defect chalcopyrite Al2CdSe4 / r2SCAN meta-GGA / atomic volume 26.1 Å³ per atom [measured: volume = 25.20 Å³/atom (diffraction)]